DFT results

1. ε-FeSi, at 8 GPa: MS2 computed E$_{gap}$ 0.61 eV; vs measured: FeSi (P213) at ambient pressure: band gap = 0.06 eV (electrical transport)
2. ZnSeO$_{3}$ (space group #62): HSE06 computed E$_{gap}$ 5.15 eV
3. YC6 (space group Pm-3m): LDA computed E$_{gap}$ 0.00 eV
4. HgZnSe2 (space group R3m): r2SCAN+D3(BJ) computed E$_{gap}$ 0.27 eV
5. AuAsTe$_{4}$ (space group #12): PBEsol computed E$_{gap}$ 0.00 eV
6. Ba$_{3}$(BO$_{3}$)$_{2}$ (space group #167): DD-r2SCANH with spin-orbit coupling computed E$_{gap}$ 7.71 eV
7. Rh2O3(III)-type In$_{2}$O$_{3}$, under biaxial strain of -3% in the (001) plane: PBE computed E$_{gap}$ 0.97 eV; vs measured: unstrained In2O3 (Ia-3): band gap = 2.95 eV (ceramic, diffuse reflectance)
8. antifluorite Na$_{2}$Se, at 2 GPa: GW (G₀W₀@PBEsol) computed E$_{gap}$ 3.89 eV
9. PbGeTi2O6 (space group I4mm): GW (G₀W₀@PBE) computed E$_{gap}$ 2.80 eV
10. LiTiIrPd (space group #216): r2SCAN computed E$_{gap}$ 0.00 eV
11. InB$_{2}$N$_{2}$P (space group #156): r2SCAN0 computed E$_{gap}$ 2.09 eV
12. ScAsO$_{4}$ (space group #13): r2SCAN computed E$_{gap}$ 3.22 eV
13. TaWSi$_{4}$ (space group #181): r2SCAN computed E$_{gap}$ 0.00 eV
14. HoOCl (space group #166): r2SCAN+rVV10 (remark: 4f levels left out) computed E$_{gap}$ 4.83 eV
15. wurtzite ZnS (space group #186), under biaxial strain of +2% in the (0001) plane: revPBE+D3(BJ) computed E$_{gap}$ 2.47 eV; vs measured: unstrained ZnS (2H, P63mc): band gap = 3.91 eV (2 K, gap at Gamma)
16. K$_{2}$Mg$_{3}$SiAs$_{4}$ (space group #21): r2SCAN+rVV10 computed E$_{gap}$ 1.26 eV